Simulation summary

Q: What does r2SCAN+rVV10 with HSE06 band edges give for a ruthenium (0001)/hafnium silicate (101) (zircon type) stack?
A: The Schottky barrier to the conduction band is 3.68 eV.

Task: estimate the PBEsol result for Cr substituting for Mn in MnCo2Ge [Fm-3m] (12.5% Cr).
Answer: cell parameter a 5.654 Å, mean dopant-site bond length (CN = 8) 2.445 Å and relative change in volume per atom 0.046 %

Task: estimate the r2SCAN result for TiAl2Ca3Si3O13F2 [No. 2].
Answer: E_f -3.40 eV/atom

Task: estimate the r2SCAN result for Tm2Te4O11 [No. 15] (gap: own, wavelength: 589, thickness: 500) (remark: 4f levels left out).
Answer: computed optical absorption edge minus bandgap 0.10 eV, computed Kane energy parameter of the lowest vertical band-to-band transition 0.29 eV, refractive index at 589 nm 2.15 and Δn at 589 nm 0.263

Task: estimate the HSE06 result for Li3FrCl4 [No. 63].
Answer: computed E_gap 6.54 eV

Q: What does HSE06 with spin–orbit coupling give for hole transport in Sc2Se3 (scandium sesquiselenide) [No. 70]?
A: The S at carrier concentration 1e+18 cm⁻³ and T = 600 K is 535 uV/K, the S at carrier concentration 1e+19 cm⁻³ and T = 600 K is 339 uV/K, the S at carrier concentration 1e+20 cm⁻³ and T = 600 K is 157 uV/K and the S at carrier concentration 1e+21 cm⁻³ and T = 600 K is 42 uV/K.

Task: estimate the PET-OMat-S (machine-learned potential) result for ordered HgSnS1.5Te0.5 [No. 99].
Answer: average volume per atom 26.0 Å³ per atom

Q: What does LAK give for a Hf_Sc center (11-fold site) in AuIr2Sc4 [No. 166] (1-in-16 replacement)?
A: The density of states within about 0.4 eV of the Fermi energy is 0.478 states/eV per atom.

Q: What does r2SCAN with spin–orbit coupling give for electrons as charge carriers in Ag2SiSe3 [No. 14]?
A: The S at carrier concentration 1e+18 cm⁻³ and T = 600 K is -364 uV/K, the S at carrier concentration 1e+19 cm⁻³ and T = 600 K is -179 uV/K and the S at carrier concentration 1e+20 cm⁻³ and T = 600 K is -61 uV/K.

Q: What does HSE06 give for Ge17Te2 [No. 166]?
A: The computed E_gap is 0.40 eV.

Task: estimate the r2SCAN+rVV10 result for ordered Ba3SbI1.5Br0.5 [No. 12].
Answer: resistivity–mean free path product along the worst axis 42.3 ×10⁻¹⁶ Ω m²

Q: What does r2SCAN give for InIrRuHf [No. 216]?
A: The nearest-neighbour Hf–Ru distance is 2.79 Å, the nearest-neighbour Ir–In distance is 2.79 Å and the nearest-neighbour Ru–In distance is 2.79 Å.

Task: estimate the r2SCAN result for PtPdSrGe2 [No. 129].
Answer: average Sr Bader charge 1.42 e, average Pd Bader charge -0.58 e, average Pt Bader charge -1.21 e and average Ge Bader charge 0.19 e

Q: What does r2SCAN give for Zr3PdZn3 [Imm2]?
A: The number of electrons in occupied 4d states per Zr atom is 3.3, the occupied Zr 4d band centre relative to EF is -1.68 eV, the number of electrons in occupied 4d states per Pd atom is 9.3, the occupied Pd 4d band centre relative to EF is -3.56 eV, the number of electrons in occupied 3d states per Zn atom is 9.9 and the occupied Zn 3d band centre relative to EF is -7.26 eV.

Task: estimate the r2SCAN result for orthorhombic calcium silicon nitride.
Answer: computed minimum vertical gap between the valence and conduction bands 4.01 eV
Experimentally, it has an optical gap of 4.5 eV (at an unstated temperature, by diffuse reflectance).

Q: What does SCAN+rVV10 give for Lu4AgLi3Te8 [No. 164]?
A: The E_f is -1.25 eV/atom.

Task: estimate the r2SCAN result for CrCu3S4 [No. 215] (T = 600 K).
Answer: force from third-order IFCs as % of that from second-order IFCs at classical thermal displacements 29, percentage contribution of four-phonon processes to the scattering of heat-carrying phonons 28 and coherence contribution to lattice thermal conductivity in percent 3

Task: estimate the r2SCAN+D3 result for ReB4 (rhenium tetraboride) [No. 194].
Answer: E_f -0.22 eV/atom

Q: What does r2SCAN give for AlGa2AgBa [No. 119]?
A: The number of electrons in occupied 4p states per Ga atom is 2.6, the occupied Ga 4p band centre relative to EF is -2.36 eV, the number of electrons in occupied 3p states per Al atom is 2.3 and the occupied Al 3p band centre relative to EF is -3.13 eV.

Q: What does r2SCAN give for Sr2CuF6 [Pba2]?
A: The 300 K effective density of valence-band states NV is 8.6e+20 cm^-3, the ΔE to next VB (same spin) is 0.00 eV and the magnitude of the VBM offset between spin channels is 0.47 eV.

Task: estimate the r2SCAN with spin–orbit coupling result for holes in BaGeTeO6 [P-31c] (remark: The holes are so heavy that they may hop rather than move in bands, which the calculation assumes).
Answer: S at carrier concentration 1e+18 cm⁻³ and T = 600 K 834 uV/K, S at carrier concentration 1e+19 cm⁻³ and T = 600 K 636 uV/K, S at carrier concentration 1e+20 cm⁻³ and T = 600 K 437 uV/K and S at carrier concentration 1e+21 cm⁻³ and T = 600 K 239 uV/K

Q: What does r2SCAN give for Fe3Ni [P4/mmm]?
A: The average volume per atom is 11.6 Å³ per atom.

Task: estimate the r2SCAN0 result for hexagonal ReB2 [P63/mmc].
Answer: cell parameter a 2.884 Å and unit-cell parameter c 7.426 Å
As measured, ReB2 (P63/mmc) has a = 2.9, c = 7.476 Å (powder X-ray diffraction).

Q: What does r2SCAN+rVV10 give for C7H12CuN5S3 [P21/m]?
A: The electron effective mass along b is 2.0 m₀, the effective electron mass at 19° to the ab-plane normal is 3.7 m₀ and the me* at 19° from a is 9.5 m₀.

Task: estimate the r2SCAN+rVV10 result for InAsTe3 [R3m].
Answer: theoretical density 6.40 g/cm^3, formation energy with respect to competing phases 41 meV/atom and cohesive energy (E_coh) 2.82 eV/atom

Task: estimate the r2SCAN result for Mo2PuKO8 [No. 164].
Answer: magnetisation μ0M 0.25 T

Task: estimate the r2SCAN+U result for IrPtCoO6 [No. 163] (remark: may be too low, without LO-TO splitting).
Answer: phonon cut-off frequency ν_max 658 cm⁻¹

Task: estimate the r2SCAN result for Au5PdK4 [No. 12].
Answer: modulus of rigidity (G) 17 GPa and tensile modulus 44 GPa

Task: estimate the r2SCAN result for CaMg2Zn10 [Fmmm].
Answer: volume-normalised absorption cross-section of a small spherical particle in water over 400–700 nm 8.8 μm²/μm³ and volume-normalised absorption cross-section of a small spherical particle in water over 700–1350 nm 2.4 μm²/μm³

Q: What does r2SCAN+rVV10 give for monoclinic cesium trichlorostannate?
A: The lattice vibrational free energy at 50 K is 19 meV/atom, the lattice vibrational free energy at 100 K is 10 meV/atom, the lattice vibrational free energy at 200 K is -21 meV/atom, the lattice vibrational free energy at 298 K is -64 meV/atom, the lattice vibrational free energy at 600 K is -238 meV/atom and the lattice vibrational free energy at 1000 K is -530 meV/atom.

Task: estimate the r2SCAN+rVV10 result for C36H42O2 [No. 2].
Answer: computed E_gap 2.02 eV

Task: estimate the HSE06 result for beta-cristobalite SiO2 [I-42d] (-0.8% biaxial strain in the (001) plane).
Answer: cell parameter a 4.995 Å, unit-cell parameter c 7.357 Å, theoretical density 2.174 g/cm^3, mean nearest-neighbour (NN) spacing 1.609 Å, shortest Si nearest-neighbour distance 1.609 Å and maximum first-shell Si–neighbour separation r_max 1.609 Å
Experimentally, unstrained SiO2 (phase not stated) has a density of 2.66 g/cm³ (specific gravity). Experimentally, unstrained SiO2 (β-cristobalite, I-42d) has a = 5.07, c = 7.17 Å.